Simulation summary

TlAgTe (thallium silver telluride) (space group Pnma) was studied in HSE06, where its calculated bandgap equals 1.15 eV.
intermetallic La2RuZn2 (space group C2/m) was studied in r2SCAN (remark: elastically unstable), where its second-order elastic constant C44 equals 6.6 GPa, its second-order elastic constant C55 equals 26.7 GPa, its second-order elastic constant C66 equals 6.1 GPa, its second-order elastic constant C15 equals -3.0 GPa, its second-order elastic constant C25 equals 7.0 GPa and its second-order elastic constant C35 equals 5.6 GPa.
Within r²SCAN+rVV10 shifted to the HSE06 gap, Rb2HgCdBr6 (rubidium mercury cadmium bromide) (space group C2/m) is found to have a refractive index in the long-wavelength limit of 2.01, an electronic contribution to the dielectric constant of 4.04, a refractive index at 589 nm of 2.18, a Δn(λ → ∞) of 0.078, an optical anisotropy Δn (589 nm) of 0.102 and a photon energy hν at the 1 per micron onset of direct absorption of 2.40 eV.
CsTmZnSe3 (cesium thulium zinc selenide) (space group Cmcm) was studied in r²SCAN and r²SCAN+rVV10, where its static dielectric constant κ equals 10.3.
Ba2Ni3Si5 (space group Ibam) was studied in r2SCAN, where its calculated bandgap equals 0.00 eV.
Within HSE06, an O self-interstitial in calcium pyrovanadate (space group C2/m) is found to have a (+2/+1) thermodynamic transition level above the valence band edge of 1.76 eV, a (+2/+1) thermodynamic transition level below the conduction band edge of 3.02 eV, a (+1/0) thermodynamic transition level above the valence band edge of 1.76 eV, a (+1/0) thermodynamic transition level below the conduction band edge of 3.02 eV, a (0/-2) thermodynamic transition level above the valence band edge of 3.08 eV and a (0/-2) thermodynamic transition level below the conduction band edge of 1.69 eV.
K2AuCl4 (potassium gold chloride) (space group P4/mmm) was studied in r²SCAN+rVV10, where its largest magnetic moment from the spin density integrated over an atomic sphere equals 0.40 Bohr magnetons.
Sc6Bi2As (scandium bismuth arsenide) (space group P-62m) was studied in r2SCAN, where its formation energy from the elements equals -0.79 eV/atom.
Within r2SCAN, ScMnCoP2 (scandium manganese cobalt phosphide) (space group I-4m2) is found to have a Co–P nearest-neighbor distance of 2.18 angstrom, a Mn–P nearest-neighbor distance of 2.18 angstrom and a Sc–P nearest-neighbor distance of 2.89 angstrom.
strontium digermanide (space group R-3m) was studied in MACE-MPA-0 (machine-learned potential), where its bulk modulus equals 48 GPa.
ordered Hf0.875Ti0.125O2 (space group P-1) was studied in r2SCAN, where its rms vibrational amplitude of Hf in the a direction at 298 K equals 0.052 angstrom, its b-axis RMS displacement of Hf at 298 K equals 0.053 angstrom, its Hf c-axis RMS displacement at 298 K equals 0.053 angstrom, its rms vibrational amplitude of Ti in the a direction at 298 K equals 0.061 angstrom, its b-axis RMS displacement of Ti at 298 K equals 0.068 angstrom and its Ti c-axis RMS displacement at 298 K equals 0.062 angstrom.
A (110)-oriented surface of intermetallic MgFeIr2 (space group Fm-3m) was studied in r2SCAN, where its surface energy equals 2.23 J/m².
Within r²SCAN+rVV10 with HSE06 band edges, Se on Cd's site in HgCd3Se4 (space group Pmn21) (site 2a at 0 0.83 0.5) is found to have a number of unpaired electrons per defect of charge +2 of 0.00, a number of unpaired electrons per defect of charge +1 of 1 and a number of unpaired electrons per defect of charge 0 of 0.00.
Within HSE06+SOC, holes in the valence band of Ca2ZrTiGe2O10 (space group P-1) is found to have a Seebeck coefficient S at T = 900 K and doping concentration 1e+18 cm⁻³ of 817 μV/K, a Seebeck coefficient S at T = 900 K and doping concentration 1e+19 cm⁻³ of 619 μV/K, a Seebeck coefficient S at T = 900 K and doping concentration 1e+20 cm⁻³ of 421 μV/K and a Seebeck coefficient S at T = 900 K and doping concentration 1e+21 cm⁻³ of 229 μV/K.
Within r2SCAN, ordered Sr0.5Ca0.5S (space group P4/nmm) is found to have a crystallographic density Dx of 3.13 g/cm3, an energy relative to competing phases of 23 meV per atom and a cohesive energy per atom of 4.89 eV/atom.
Y2NiIr3P4 (yttrium nickel iridium phosphide) (space group P-4m2) was studied in r2SCAN, where its intraband plasma frequency equals 3.91 eV, its rms electron group velocity at EF equals 4.75 ×10⁵ m/s, its interconnect figure of merit ρλ equals 16.3 ×10⁻¹⁶ Ω m², its minimum unscreened plasma frequency equals 2.77 eV, its maximum Drude plasma frequency equals 4.37 eV and its resistivity × MFP along the best axis equals 13.1 ×10⁻¹⁶ Ω m².
Within HSE06, SrSiN2 (space group P21/c) is found to have a calculated minimum direct energy gap of 4.22 eV and a calculated energy gap including spin-orbit interaction of 4.08 eV. Experimentally, SrSiN2 (P21/c) has a band gap of 4.2 eV (powder, diffuse reflectance).
Within r2SCAN, Ca2RuSnN (calcium ruthenium tin nitride) (space group P4/mmm) is found to have a shear modulus μ of 39.3 GPa, a tensile modulus of 101 GPa, a Poisson's ratio (μ) of 0.28, a crystallographic density Dx of 5.30 g/cm3 and an inverse volume compressibility of 67.7 GPa.
Within r2SCAN, Zr2AuCu (space group I4/mmm) is found to have a volume of 18.3 Å³/atom.
Within r²SCAN+rVV10, Ba5Sb2P (space group C2/c) is found to have an antimony electric field gradient (Vzz) of 2.96 ×10²¹ V/m², an EFG asymmetry (Sb) of 0.93, an unsigned quadrupole coupling constant (QCC) of Sb of 38.8 MHz, a Sb NQR frequency ν_NQR (highest line) of 10.4 MHz, a phosphorus electric field gradient (Vzz) of 2.00 ×10²¹ V/m² and an EFG asymmetry (P) of 0.65.
Within r2SCAN, CsTmP4O12·6H2O (space group C2/c) is found to have a number of 5p electrons per cesium atom in filled states of 6.0, a normalized first moment of the occupied Cs 5p projected density of states about the VBM of -5.08 eV, a number of 5d electrons per thulium atom in filled states of 1.1, a normalized first moment of the occupied Tm 5d projected density of states about the VBM of -3.31 eV, a number of 1s electrons per hydrogen atom in filled states of 0.4 and a normalized first moment of the occupied H 1s projected density of states about the VBM of -6.11 eV.
amorphous Al0.41Si0.41Ta0.18O0.98N0.6 was studied in HSE06 (remark: a learned potential made the glass), where its calculated Eg including tail states equals 3.823 eV.
Bi on Si's site next to Pt on Si's site in diamond cubic Si (space group Fd-3m) was studied in r2SCAN (remark: at or just beyond a band edge in HSE06), where its (+2/+1) thermodynamic transition level above the valence band edge equals -0.07 eV.
La2AgAlS5 (lanthanum silver aluminum sulfide) (space group Cmc21) was studied in r2SCAN (remark: signs depend on the cell's orientation), where its purely electronic Pockels coefficient r23 equals 0.71 pm/V, its purely electronic Pockels coefficient r42 equals 0.71 pm/V, its purely electronic Pockels coefficient r33 equals -0.01 pm/V, its purely electronic Pockels coefficient r13 equals -0.05 pm/V and its purely electronic Pockels coefficient r51 equals -0.05 pm/V.
Within r²SCAN and r²SCAN+rVV10, ordered Mg0.2Cd0.8S (space group R3m) (remark: signs depend on the cell's orientation) is found to have an ionic Pockels coefficient r33 of 0.61 pm/V, an ionic Pockels coefficient r22 of -0.78 pm/V, an ionic Pockels coefficient r13 of -0.58 pm/V and an ionic Pockels coefficient r51 of -0.56 pm/V.
Within HSE06+SOC, n-type conduction in laffittite (AgHgAsS3) is found to have a max. power factor/τ (T = 300 K) of 3.7 ×10¹⁰ W/(m K² s), a max. power factor/τ (T = 600 K) of 9.4 ×10¹⁰ W/(m K² s) and a max. power factor/τ (T = 900 K) of 17 ×10¹⁰ W/(m K² s).
Sc2Ti4Ge3C3 (space group C2/c) was studied in r2SCAN, where its g(EF) equals 0.36 per eV per atom.
Within HSE06+SOC, electrons in BiGeTe3 (space group P-31m) is found to have a Seebeck coefficient S at T = 600 K and doping concentration 1e+18 cm⁻³ of -130 μV/K, a Seebeck coefficient S at T = 600 K and doping concentration 1e+19 cm⁻³ of -145 μV/K and a Seebeck coefficient S at T = 600 K and doping concentration 1e+20 cm⁻³ of -96 μV/K.
Within r²SCAN+rVV10, Tl4PbTe3 (thallium lead telluride) (space group I4/mcm) is found to have a shear modulus μ of 17.9 GPa, a tensile modulus of 45.6 GPa, a Poisson's ratio (μ) of 0.27, a crystallographic density Dx of 9.05 g/cm3, an inverse volume compressibility of 33.1 GPa and an AU of 0.05. In experiments on Tl4PbTe3 (I4/mcm), the density is 9.07 g/cm³ (tetragonal, experimental density).
Within r2SCAN, Ti5Si (titanium silicide) (space group R32) is found to have an absorptive part of the interband relative permittivity at 3 eV of 16 and an absorptive part of the interband relative permittivity at 5 eV of 9.5.
AlSiO3 (space group P-31m) (+1% axial strain in the [1-100] direction) was studied in HSE06+BSE (remark: doubtful: the reference from which the result counts may be unsound), where its binding energy Eb of the lowest-energy direct exciton equals 1.189 eV.
Within r2SCAN, intermetallic Hf2Pd9Sn (space group P4/mmm) (remark: metallic, and in good metals electrons carry most of the heat) is found to have a B/G ratio of 2.23, a longitudinal elastic wave velocity (vl) of 4.84 km/s, a transverse speed of sound of 2.57 km/s, an average speed of sound of 2.87 km/s, a Debye temperature θD of 340 K and a κph,min of 0.88 W/(m K).